Calculated properties

Crystal; Space group; System; experimental value; Method; Remark; Result
InNiSe₂; Cc, monoclinic; -; -; DFT-HSE06; -; computed electronic band gap 0.00 eV
hexagonal zinc sulphide; -; Agᵢ defect; -; r²SCAN, against HSE06's band edges; -; "donor CTL below the CB minimum 0.30 eV; deepest defect level measured from the nearest band edge 0.30 eV"
Zn₃Ag₂La₂; C2/m, monoclinic; -; -; DFT-r2SCAN; -; "ħω_p 3.65 eV; square root of the mean-square Fermi velocity 4.40 ×10⁵ m/s; bulk resistivity × electron mean free path 17.4 ×10⁻¹⁶ Ω m²; minimum plasma frequency 3.36 eV; maximum plasma frequency 3.80 eV; product of bulk resistivity and mean free path (ρ0λ) along the optimal axis 15.1 ×10⁻¹⁶ Ω m²"
ordered Cd₀.₇₅Zn₀.₂₅O; P4̄3m, cubic; -; -; DFT-r2SCAN; -; "shortest Zn–O bond length 1.98 Å; shortest Cd–O bond length 2.19 Å"
Ga₂Ir₂La; I4/mmm, tetragonal; -; -; DFT-r2SCAN; -; Fermi-level density of states g(EF) in the presence of SOC 0.41 per eV per atom
Ga₃Au₄Ca₂Ge; P4̄m2, tetragonal; -; -; DFT-r2SCAN; -; "3d-projected local density of states at the Fermi level per eV per calcium atom 0.35; 5d-projected local density of states at the Fermi level per eV per gold atom 0.11; 4s-projected local density of states at the Fermi level per eV per gallium atom 0.072; 4p-projected local density of states at the Fermi level per eV per gallium atom 0.51; 4s-projected local density of states at the Fermi level per eV per germanium atom 0.067; 4p-projected local density of states at the Fermi level per eV per germanium atom 0.32"
Ga₂Sc₂YN₅; I4/mmm, tetragonal; -; -; SOGGA11; -; harmonic average of the effective mass of holes over crystal directions 0.340 m0
GaNi₆Mo; P4/mmm, tetragonal; -; -; DFT-r2SCAN; -; "G-modulus 97.5 GPa; Young's modulus (Y) 256 GPa; Poisson coefficient 0.31; density ρ 9.50 g/cm3; bulk modulus 226 GPa; A^U 0.51"
gamma-trilithium phosphate; -; biaxially strained by +2% in the (010) plane; unstrained Li3PO4 (Pnma): highest zone-centre phonon = 1153 cm⁻¹ (powder, infrared absorption); PET-OMAD-S (machine-learned potential); without LO-TO splitting; highest-frequency Γ mode without LO–TO splitting 1105 cm-1
AgDySi; P6̄2m, hexagonal; -; -; DFT-r2SCAN; -; "C11 163 GPa; C12 53.0 GPa; C13 67.0 GPa; C33 172 GPa; C44 72.8 GPa"
Co₉V₂Ti; P4/mmm, tetragonal; -; -; DFT-r2SCAN; -; "Js 0.57 T; spin polarization P at the Fermi energy -93 %"
InMg₂AgSe₄; Cm, monoclinic; -; -; r²SCAN+rVV10; -; "rms displacement of Ag along the a axis at 298 K 0.201 Å; rms displacement of Ag along the b axis at 298 K 0.233 Å; rms displacement of Ag along c at 298 K 0.228 Å; rms displacement of Mg along the a axis at 298 K 0.151 Å; rms displacement of Mg along the b axis at 298 K 0.137 Å; rms displacement of Mg along c at 298 K 0.142 Å"
NiYSi₃; Cmmm, orthorhombic; -; -; PBE0; -; ΔEf -0.73 eV/atom
NbIrSr₂O₆; Fm3̄m, cubic; -; -; r²SCAN shifted to the HSE06 gap; -; "long-wavelength index of refraction 2.37; ion-clamped dielectric constant 5.64; refractive index n (λ = 589 nm) 2.51; Abbe number Vd 12; direct absorption edge (α = 1 μm⁻¹) 3.72 eV; computed absorption onset relative to the band gap 0.67 eV"
Pb₃Nb/amorphous HfO₂ interface; -; -; -; DFT-r2SCAN; a learned potential made the glass; "vacuum WF of the gate electrode with the dielectric removed 3.941 eV; work of separation with slabs frozen at the interface geometry 0.370 J/m2"
Al₂Ni₄Y₃; C2/m, monoclinic; (100) face, top layer Ni, then Y and, on the other side, top layer Y, then Ni; -; DFT-r2SCAN; -; "averaged surface energy E_surf 1.43 J/m2; isotropic part of the mean tensile surface stress 0.7 N/m"
K₂NaH₂IO₆·4H₂O; P1̄, triclinic; -; -; r²SCAN+rVV10; -; "C45 -0.8 GPa; C46 0.5 GPa; C56 0.6 GPa"
yttrium oxyhydroxide (YO(OH)); P2₁/m, monoclinic; -; -; DFT-r2SCAN; -; C46 11.9 GPa
Ni₆PdPt₂Mn₃; Pmm2, orthorhombic; -; -; DFT-r2SCAN; -; "density of electronic states g(E) within roughly 0.4 eV on either side of the Fermi level 0.603 states/eV per atom; spin polarization P close to the Fermi level -27.62 %; largest atomic spin magnetic moment 3.852 μB"
ZrCuGeAs; P4/nmm; electrons; -; r²SCAN + spin-orbit coupling; The undoped crystal's own electrons and holes change the coefficient by 10 μV/K or more up to 10²¹ per cm³ at 300 K, up to 10²¹ at 600 K and up to 10²¹ at 900 K, and the second set's often at heavier doping and lower temperature too. Those values hang on the overlap, and on giving electrons and holes the same relaxation time. r2SCAN can close a real gap; "Seebeck coefficient at 900 K and a carrier concentration of 1e+18 cm⁻³ -17 uV/K; Seebeck coefficient at 900 K and a carrier concentration of 1e+19 cm⁻³ -17 uV/K; Seebeck coefficient at 900 K and a carrier concentration of 1e+20 cm⁻³ -18 uV/K; Seebeck coefficient at 900 K and a carrier concentration of 1e+21 cm⁻³ -22 uV/K"
C₄H₈GeO₈; P2₁/c, monoclinic; -; -; r²SCAN+rVV10; -; "C44 16.9 GPa; C55 13.5 GPa; C66 16.0 GPa; C15 -3.4 GPa; C25 4.4 GPa; C35 0.5 GPa"
Bi₂Ca₂Sr₂S; I4/mmm, tetragonal; -; -; r²SCAN and r²SCAN+rVV10; -; "ion-clamped dielectric constant 9.14; phonon contribution to the static permittivity 15.5; optical index n 3.02; optical birefringence 0.129; normal-incidence reflectivity from ε∞ 0.253; clamped-ion polarisability 40.9 Å³ per formula unit"
HfZn₂O₄; C2/m, monoclinic; -; -; DFT-PBEsol; -; static dielectric constant 16.7
RhNiLaSb₂; P4/nmm, tetragonal; -; -; DFT-r2SCAN; -; "lanthanum electric field gradient (Vzz) -0.47 ×10²¹ V/m²; La quadrupolar asymmetry parameter ηQ 0.00; size of the La NMR quadrupolar coupling CQ 2.36 MHz; highest zero-field quadrupole resonance frequency of the La nuclei 0.506 MHz; rhodium electric field gradient (Vzz) -6.00 ×10²¹ V/m²; Rh quadrupolar asymmetry parameter ηQ 0.00"
ZrTi6Bi6; P6/mmm; -; -; DFT-r2SCAN; -; g(EF) 0.46 per eV per atom
Cr₂Ga₃La₃O₁₂; Ia3̄d, cubic; -; -; DFT-r2SCAN; -; ΔEf -2.85 eV/atom
Ti2TaAl5; I4/mmm; -; -; DFT-r2SCAN; -; "Fermi-level density of states g(EF) in the presence of SOC 0.58 per eV per atom; spin-orbit-corrected cohesive energy E_coh 4.72 eV/atom"
C₇H₆N₂S₂; P2₁/c, monoclinic; -; -; r²SCAN+rVV10; -; "electron effective mass along [010] 1.6 m0; electron mass 21° off the a-axis 3.6 m0; me* at 16° from [101] 6.3 m0"
Sn₂ScLa₂; P4/mbm, tetragonal; -; -; DFT-r2SCAN; -; "G-modulus 39.4 GPa; Young's modulus (Y) 97.3 GPa; Poisson coefficient 0.23; density ρ 6.09 g/cm3; bulk modulus 61.1 GPa; A^U 0.44"
amorphous 38.9Ta₂O₅-61.1ZrO₂ (mol%); -; -; -; DFT-r2SCAN; a learned potential made the glass; low-frequency dielectric constant 21.6
Tl2Cu2SnS4; Ibam; -; a = 5.379, b = 11.268, c = 13.413 Å (175 K, diffraction, on the paper's own axes); OFR2; -; "unit-cell parameter a 5.225 Å; unit-cell parameter b 11.394 Å; c lattice constant 13.456 Å"
LaTiAsO2; Cmcm; at 600 K; -; DFT-r2SCAN; -; "wavenumber below which modes carry 50% of the heat in a polycrystal with 100 nm grains 89 cm-1; wavenumber below which modes carry 90% of the heat in a polycrystal with 100 nm grains 251 cm-1"